Within DFT-LDA, shandite Rh₃Sn₂S₂ (R-3m, rhombohedral) is found to have an atomic volume of 16.9 Å³/atom.
Within r²SCAN, CaNiSi2 (C2/m) is found to have an atomic volume of 17.4 Å³/atom.
In₂AlPBi₂ (I-4m2, tetragonal) was studied in DFT-LDA, where its atomic volume equals 30.8 Å³/atom.
Within r²SCAN, SrTiTaIr₂ (I-4m2, tetragonal) is found to have an atomic volume of 20.7 Å³/atom.
Within r²SCAN, Hf₄WMn₅ (P4/mmm, tetragonal) (remark: doubtful) is found to have an atomic volume of 15.4 Å³/atom.
TiPt₄ (I4/m, tetragonal) was studied in r²SCAN, where its atomic volume equals 15.2 Å³/atom.
Within EAM (force field), PdAu₃ (Pmm2, orthorhombic) is found to have an atomic volume of 16.5 Å³/atom.
Hg₂Zn₂STe₃ (Pm, monoclinic) (2 GPa) was studied in r²SCAN, where its atomic volume equals 28.3 Å³/atom.
Within r²SCAN, Co2IrGa3 (P4/mmm) is found to have an atomic volume of 12.4 Å³/atom.
Within GGA-PBEsol, Bi2InS4I (C2/m) (+1.5% biaxial strain in the (001) plane) is found to have an atomic volume of 27.2 Å³/atom.
LaO₂ (Fm-3m, cubic) was studied in SevenNet-l3i5 (machine-learned potential), where its atomic volume equals 15.9 Å³/atom.
NaAgF₂ (P2₁/m, monoclinic) was studied in r²SCAN+D3(BJ), where its atomic volume equals 13.1 Å³/atom.
Within r²SCAN+U+rVV10, K₂MoBr₄Cl₂ (C2/m, monoclinic) is found to have an atomic volume of 29.0 Å³/atom.
La₈Co₃Rh (Cm, monoclinic) was studied in r²SCAN, where its atomic volume equals 33.2 Å³/atom.
Zr2CoSi (Pmc21) was studied in r²SCAN, where its atomic volume equals 17.5 Å³/atom.
Within CAM-B3LYP, Zn₂C₃ (C2/m, monoclinic) (remark: doubtful) is found to have an atomic volume of 11.8 Å³/atom.
Within PBEsol+U, BaPt₄Ag (F-43m, cubic) is found to have an atomic volume of 18.7 Å³/atom.
Cs₂PbCl₂At₂ (I4/mmm, tetragonal) (1.5 GPa) was studied in r²SCAN, where its atomic volume equals 42.0 Å³/atom.
Within r²SCAN, Cu₂InS₃ (Cm, monoclinic) is found to have an atomic volume of 19.8 Å³/atom.
Experiment gives LaPt2 (Fd-3m) a volume of 19.43 Å³/atom (diffraction). Within HSE, cubic Laves phase LaPt₂ is found to have an atomic volume of 19.8 Å³/atom.
InGa₄As₂Sb₃ (R3m, rhombohedral) (+1.5% uniaxial strain parallel to [0001]) was studied in HISS, where its atomic volume equals 27.3 Å³/atom.
Within HSE, V₃BC₃ (Imm2, orthorhombic) is found to have an atomic volume of 7.9 Å³/atom.
Mg₂AgGaSeS₃ (Cm, monoclinic) was studied in SevenNet-l3i5 (machine-learned potential), where its atomic volume equals 23.5 Å³/atom.
Within GGA-PBEsol, SiC2N4 (Pn-3m) is found to have an atomic volume of 21.3 Å³/atom.